## ordered In<sub>0.875</sub>Al<sub>0.125</sub>P (space group No. 216), P-on-In antisite, 4a (0, 0, 0)
r2SCAN+rVV10 with HSE06 band edges results
remark: further charges may be stable
(+2/+1) defect level above the top of the valence band: 0.98 eV
(+2/+1) defect level below the bottom of the conduction band: 0.72 eV
(+1/0) defect level above the top of the valence band: 1.23 eV
(+1/0) defect level below the bottom of the conduction band: 0.47 eV

## TbRuB<sub>2</sub> (space group No. 62)
r2SCAN meta-GGA results
G: 113 GPa
Young's modulus: 284 GPa
Poisson's ratio: 0.25
ρ<sub>calc</sub>: 9.37 g/cm^3
modulus of hydrostatic compression: 192 GPa
universal elastic anisotropy index: 0.12

## TiNbMnCo (space group No. 99)
r2SCAN meta-GGA results
D(E<sub>F</sub>): 0.67 per eV per atom

## Ca2AgBiS4 (space group Fmm2)
r2SCAN meta-GGA results
G: 29.0 GPa
Young's modulus: 73.5 GPa
Poisson's ratio: 0.27
ρ<sub>calc</sub>: 4.73 g/cm^3
modulus of hydrostatic compression: 53.0 GPa
universal elastic anisotropy index: 0.27

## Na<sub>2</sub>Pt<sub>3</sub>In (space group No. 166)
r2SCAN meta-GGA results
interband part of Im ε(ω) at a photon energy of 0.5 eV: 34
interband part of Im ε(ω) at a photon energy of 0.75 eV: 36
interband part of Im ε(ω) at a photon energy of 1 eV: 24
interband part of Im ε(ω) at a photon energy of 1.25 eV: 32
interband part of Im ε(ω) at a photon energy of 1.5 eV: 31
interband part of Im ε(ω) at a photon energy of 2 eV: 15

## TaCoPtAl (space group No. 51)
MACE-MPA-0 (machine-learned potential) results
Debye temperature (elastic): 307.6 K

## Na<sub>2</sub>O (space group No. 225)
r2SCAN shifted to the HSE06 gap results
lowest photon energy with direct absorption coefficient α<sub>dir</sub> ≥ 10 μm⁻¹: 3.89 eV
α<sub>dir</sub>(589 nm): 0.00 per μm
limiting efficiency of a 0.5-micrometre-thick solar cell based on the direct absorption spectrum: 1.2 %

## orthorhombic Na₂TbMoO₈P (space group Ibca)
r2SCAN meta-GGA results
avg. Bader charge (Na): 0.91 e
avg. Bader charge (Tb): 2.29 e
avg. Bader charge (Mo): 2.71 e
avg. Bader charge (P): 3.88 e
avg. Bader charge (O): -1.34 e

## La<sub>7</sub>Sb (space group No. 225)
r2SCAN meta-GGA results
density of states at the Fermi level with spin-orbit coupling: 0.97 per eV per atom

## Tl2SeS (space group Fmmm)
BSE on r2SCAN results
S K-edge linear dichroism: 0.46 Mb
BSE core-exciton binding energy of the first S K-edge peak: 0.1 eV

## BaSiO<sub>3</sub> (space group No. 14)
r2SCAN meta-GGA results
ρ<sub>calc</sub>: 4.59 g/cm^3
signed distance to the hull of all other phases (positive above): 25 meV/atom
cohesive energy (E<sub>coh</sub>): 6.26 eV atom⁻¹
experiment: BaSiO3 (orthorhombic, P212121): density 4.399 g/cm³ (298 K)

## GeSeS (space group Pmm2)
HSE06 hybrid DFT results
theoretical E<sub>g</sub>: 0.9 eV

## CdSbAs (space group No. 156)
DFT-LDA results
K<sub>0</sub>: 71 GPa

## Sn<sub>4</sub>As<sub>3</sub> (space group No. 166)
BEEF-vdW results
volume: 27 A^3/atom
experiment: volume 24.76 Å³/atom (diffraction)

## C13H19ClO4 (space group P21)
r2SCAN+rVV10 results
energy above the convex hull: 201 meV/atom
cohesive energy (E<sub>coh</sub>): 4.53 eV atom⁻¹
ρ<sub>calc</sub>: 1.42 g/cm^3

## Cu<sub>3</sub>Ni<sub>2</sub> (space group No. 12)
rev-vdW-DF2 results
remark: doubtful: it includes the strain energy of another functional's geometry
formation energy per atom: 0.1 eV atom⁻¹

## C14H15ClO2 (space group P21)
r2SCAN+rVV10 results
elastic constant C<sub>44</sub>: 4.9 GPa
elastic constant C<sub>55</sub>: 5.4 GPa
elastic constant C<sub>66</sub>: 3.5 GPa
elastic constant C<sub>15</sub>: 1.8 GPa
elastic constant C<sub>25</sub>: 2.1 GPa
elastic constant C<sub>35</sub>: 2.0 GPa

## Sr5(AsO4)3F (space group P63/m)
r2SCAN meta-GGA results
G: 36 GPa
Young's modulus: 93 GPa

## (001)-oriented CuTaO<sub>3</sub> surface (space group No. 12), a half layer of Cu termination above O
r2SCAN meta-GGA results
perpendicular relaxation of the outermost copper atoms away from the slab's central plane: -0.67 Å

## V<sub>3</sub>Mo<sub>2</sub>Cr (space group No. 65)
r2SCAN meta-GGA results
D(E<sub>F</sub>): 0.79 per eV per atom

## Rb<sub>2</sub>Cd<sub>3</sub>SnP<sub>4</sub> (space group No. 8)
HSEsol results
theoretical E<sub>g</sub>: 0.1 eV

## (111)-oriented spinel Dy<sub>2</sub>CdS<sub>4</sub> surface, a half layer of Dy termination above Cd, from the bulk band edges
HSE06 hybrid DFT results
remark: 4f levels left out
conduction band minimum below the vacuum level: 3.3 eV

## Ta<sub>2</sub>VC<sub>3</sub> (space group No. 12)
r2SCAN meta-GGA results
total magnetic moment per atom: 0.0 μB/atom

## YNb<sub>2</sub>O<sub>5</sub>N (space group No. 1)
HSE06 hybrid DFT results
theoretical E<sub>g</sub>: 3.6 eV